Simulation summary

Within DD-r2SCANH with spin-orbit coupling, orthorhombic perovskite strontium zirconate (Pnma, no. 62) is found to have a computed band gap of 6.34 eV.

Cs2AgAs (Cmcm, no. 63) (+3% biaxial strain in the (001) plane) was studied in MGGAC, where its computed band gap equals 1.51 eV.

Within DFT-HSE06, KGaI2 (Cm, no. 8) is found to have a computed band gap of 2.52 eV.

Within DFT-HSE06, ordered AuIn0.5Al0.5O2 (P-3m1, no. 164) is found to have a computed band gap of 1.09 eV.

Au2Ni3Sn2 (R-3m) was studied in DFT-r2SCAN, where its computed band gap equals 0.00 eV.

ordered Cu2Al0.5In0.5S3 (Cm, no. 8) (-2% uniaxial strain along [001]) was studied in HISS, where its computed band gap equals 0.00 eV.

Within OFR2, Tl2TeBr6 (P4/mnc, no. 128) is found to have a computed band gap of 2.05 eV. When Tl2TeBr6 (P4/mnc) is measured, the optical gap is 2.06 eV (optical).

Within DFT-r2SCAN, MnRh2Al8 (Immm, no. 71) is found to have a computed band gap of 0.00 eV.

Within MS-PBEl, PtPdAgGa (P4mm) (on the lattice of PtPdAgAl) is found to have a computed band gap of 0.00 eV.

Within DD-r2SCANH, AlSi2C4P (I-42m, no. 121) is found to have a computed band gap of 2.56 eV.

Li2GaAlSi2O8·2H2O (P2_1, no. 4) was studied in DFT-HSE06, where its computed band gap equals 6.41 eV.

CuSbOSe (Pmc2_1, no. 26) was studied in DFT-HSE06, where its computed band gap equals 1.27 eV.

HfRh3H (Pm-3m) was studied in DFT-HSE06, where its computed band gap equals 0.00 eV.

MgNb2O4 (Pnnm) was studied in evGW0, where its computed band gap equals 2.33 eV.

Within DFT-PBEsol, YLuCu2Si2 (P-6m2) is found to have a computed band gap of 0.00 eV.

Sc4C3 (I-43d, no. 220) was studied in DFT-HSE06, where its computed band gap equals 1.01 eV.

Within LAK, K5CuO2Te (P4/mmm, no. 123) is found to have a computed band gap of 1.39 eV.

Within r2SCAN+U, Sr2VWO6 (C2/m, no. 12) is found to have a computed band gap of 0.90 eV.

LaAgTi2O6 (R32) was studied in DD-r2SCANH with spin-orbit coupling, where its computed band gap equals 3.01 eV.

Within DFT-HSE06, Tl4Sr5O7 (C2/m, no. 12) is found to have a computed band gap of 2.82 eV.

Within DFT-PBEsol, CsKWO2F4 (Cm, no. 8) (+3% biaxial strain in the (001) plane, other dimensions held) is found to have a computed band gap of 3.04 eV.

Within G0W0@r2SCAN, plus r2SCAN's shift by spin-orbit coupling, LiSrAl3N4 (P-1) (on the r2SCAN structure) is found to have a computed band gap of 4.78 eV. Experimentally, LiSrAl3N4 (P-1) has a band gap of 4.7 eV.

Within GW (G0W0@HSE06), rock-salt cadmium sulfide (Fm-3m, no. 225) is found to have a computed band gap of 1.40 eV. In the lab, CdS (wurtzite, P63mc) shows a band gap of 2.41 eV (direct).

Sr2BiIn3O8 (R3m) was studied in DFT-HSE06, where its computed band gap equals 3.52 eV.

FrCaBr3 (Pm-3m, no. 221) was studied in DFT-HSE06, where its computed band gap equals 5.52 eV.

Within DFT-HSE06, La2OBr3 (C2/m, no. 12) is found to have a computed band gap of 1.48 eV.

Cs5GeBi2As (Pnma, no. 62) was studied in DFT-HSE06, where its computed band gap equals 0.86 eV.

K4Pa3UN8 (R-3m, no. 166) was studied in DFT-HSE06, where its computed band gap equals 3.06 eV.

Within rev-vdW-DF2, ordered Sn0.25Ge0.125Si0.625 (Pmm2, no. 25) (remark: doubtful: the gap is so narrow that the bands may be crossed or inverted) is found to have a computed band gap of 0.06 eV.

BiSb3P4S4 (P1, no. 1) was studied in M06-SX, where its computed band gap equals 1.68 eV.

Au3InSn2 (P4mm, no. 99) (on the lattice of Co3InSn2) was studied in rev-vdW-DF2, where its computed band gap equals 0.00 eV.

Within DFT-r2SCAN, Rb2SnO2S (Cmcm, no. 63) is found to have a computed band gap of 2.77 eV.